Compound, Symmetry, Case, Method, Volume per atom [Å³/atom], experiment
tetragonal Sn3ZnPt4Ce2, P-4m2, biaxially strained by -1.5% in the (110) plane, DFT-PBEsol, 20.9, -
tetragonal Sn3Ga2Ca3O12, I-42d, -, DFT-r2SCAN, 12.8, -
tetragonal In2MgSe4, P-42m, -, MS2, 28.4, -
Li2Cr5(PO4)4, P-1, -, r2SCAN+U, 12.0, -
trigonal SiC, P3m1, biaxially strained by -1.5% in the (11-20) plane, PET-OMAD-S (machine-learned potential), 10.1, unstrained SiC (R3m): volume 10.33 Å³/atom (diffraction)
monoclinic C6H11Cl3O2, P21/c, under 2 GPa pressure, r2SCAN+D3(BJ), 8.9, "C6H11Cl3O2 (P21/c) at ambient pressure: volume 11.18 Å³/atom (203 K, diffraction)"
tetragonal SrLi2SiSe4, I-42m, -, DFT-r2SCAN, 23.7, -
CoPtCu10, C2/m, at 6 GPa, MACE-MPA-0 (machine-learned potential), 11.9, -
rhombohedral Hg2SeTe, R3m, -, PET-MAD-S 1.6 (machine-learned potential), 32.6, -
triclinic TiGa3O6, P-1, -, r2SCAN+U+rVV10, 10.8, -
tetragonal ZnMn2W, P4/mmm, -, PET-OMat-S (machine-learned potential), 13.2, -
rhombohedral Co4Mn2Si, R-3m, -, DFT-r2SCAN, 11.5, -
Sc4ZrAu5, Pmmm, -, DFT-r2SCAN, 19.5, -
orthorhombic Mg2OS, Pmmn, under 4 GPa pressure, PET-OMat-S (machine-learned potential), 13.6, -
monoclinic UAu2Na2Te4, C2/m, -, r2SCAN+rVV10, 27.8, -
orthorhombic In5Sr, Cmmm, -, DFT-r2SCAN, 27.7, -
orthorhombic VFeFrF6, Imma, -, r2SCAN+U, 16.3, -
triclinic GaSeS, P1, -, r2SCAN+rVV10, 23.3, -
ZrSe3, P21/m, -3% biaxial strain in the (001) plane, r2SCAN+D3(BJ), 22.9, unstrained ZrSe3 (P21/m): volume 23.89 Å³/atom (diffraction)
RbAsF4, C2, -, DFT-r2SCAN, 18.6, -
tetragonal Al2GaInN4, P-42m, -, PET-OMat-S+D3(BJ) (machine-learned potential), 11.9, -
trigonal CdSrS2O8, P-3m1, -, DFT-PBEsol, 14.4, -
monoclinic Ga2Ca3N4, C2/c, -, DFT-r2SCAN, 13.7, -
tetragonal Al2Cu3Ta, P4/mmm, -, DFT-PBEsol, 13.3, -
triclinic Ag4BaO3, P-1, -, DFT-r2SCAN, 17.1, -
tetragonal Al3CuP2S2, P-4m2, -, r2SCAN+D3(BJ)-ATM, 19.2, -
orthorhombic CdCoNdLaMg, Pmmm, superlattice period 1 + 1, PET-OMat-S (machine-learned potential), 27.7, -
monoclinic VTi3C2Si2, Pm, -, HSEsol+SOC, 12.1, -
Ga4SnSb2Se, I-42m, -, PET-OMAD-S (machine-learned potential), 27.4, -
PICl6, P-421m, -, HSE06+D3, 33.0, -
orthorhombic ZrSr2BaO5, Immm, -, DFT-r2SCAN, 16.6, -
monoclinic C4H12AuN2O6, C2/c, -, HSE06+D3(BJ), 8.6, -